Computed values

Task: estimate the r2SCAN+rVV10 result for La3Mg2Bi6 [C2/m].
Answer: computed band gap including spin-orbit coupling 0.00 eV

Task: estimate the hybrid DFT (HSE06) result for SrAl2O4 [C2].
Answer: computed Eg 5.9 eV
Experiment gives SrAl2O4 (P21) an optical gap of 6.5 eV (onset of fundamental absorption in VUV spectra).

Task: estimate the DFT (r2SCAN) result for Li8PbO6 (octalithium plumbate) [R-3] (remark: without LO-TO splitting).
Answer: highest optical phonon frequency at Γ 619 cm-1

Q: What does MACE-MPA-0 (machine-learned potential) give for LaEr2Al [P4/mmm] (remark: without LO-TO splitting)?
A: The highest optical phonon frequency at Γ is 219 cm-1.

Q: What does hybrid DFT (HSE06) give for NiGeTaO6 [P42nm]?
A: The maximum magnitude of the atomic-sphere moment μ(Ni) is 0.94 μ_B.

Q: What does optB86b-vdW give for NiCuAl [Imma] (remark: doubtful: it includes the strain energy of another functional's geometry)?
A: The E_form is -0.1 eV atom⁻¹.

Task: estimate the r2SCAN+U result for Sm2Co(SO4)2(TeO3)2 [P-1].
Answer: elastic stiffness constant C11 100 GPa, elastic stiffness constant C12 27.1 GPa, elastic stiffness constant C13 41.0 GPa, elastic stiffness constant C22 100 GPa, elastic stiffness constant C23 37.2 GPa and elastic stiffness constant C33 76.9 GPa

Q: What does DFT (r2SCAN) give for SrSbF5 [Pbcm] (at 300 K)?
A: The median free path ℓ of the phonons that carry heat is 3.7 nm, the median phonon group velocity (heat-carrying modes) is 1.7 km s⁻¹ and the median relaxation time τ of the heat carriers is 2.2 ps.

Task: estimate the r2SCAN with HSE06 band edges result for a Ga antisite on the Al site in ordered CuGa0.5Al0.5O2 [P-3m1] (defect formation energy minimized over growth conditions).
Answer: formation energy at the VBM for charge state 0 0.06 eV

Task: estimate the hybrid DFT (HSE06) result for Ba2BiTaO6 [R-3].
Answer: computed Eg 3.6 eV
In experiments on Ba2BiTaO6 (R-3), the band gap is 3.2 eV (film, 40 nm, optical absorption).

Task: estimate the DFT (r2SCAN) result for TiFe6Ga [Cmmm].
Answer: average imaginary part of the interband relative permittivity (800–2500 nm) 45

Task: estimate the r2SCAN+U shifted to the HSE06 gap result for ZnMn2O4 (zinc manganite) [I41/a].
Answer: computed absorption threshold measured from the band-gap energy 0.15 eV, E_onset (direct absorption, α = 10/μm) 3.16 eV, 589 nm absorption coefficient due to k-conserving transitions 0.00 per μm and limiting efficiency of a 0.5-micrometre-thick solar cell based on the direct absorption spectrum 9.8 %

Task: estimate the r2SCAN with HSE06 band edges result for Cu vacancy in CuZn2AlSe4 [I-42m] (in the growth that favours it most).
Answer: defect formation enthalpy with the Fermi energy at midgap -0.13 eV

Q: What does DFT (r2SCAN) give for Sc2MnGeSi [C2/m]?
A: The g(EF) is 0.35 per eV per atom.

Task: estimate the DFT (r2SCAN) result for orthorhombic LaScO3 [Pnma] (+0.8% biaxial strain in the (001) plane).
Answer: minimum optical phonon frequency ω_min at the Γ point (imaginary modes negative) 91.12 cm-1, mean high-frequency relative permittivity 4.620 and orientationally averaged refractive index in the long-wavelength limit 2.149
In experiments on LaScO3 (Pnma), the refractive index is 2.11 (film, ellipsometry at 400 nm).

Task: estimate the DFT (r2SCAN) result for SrCaSi [F-43m].
Answer: E_form -0.5 eV atom⁻¹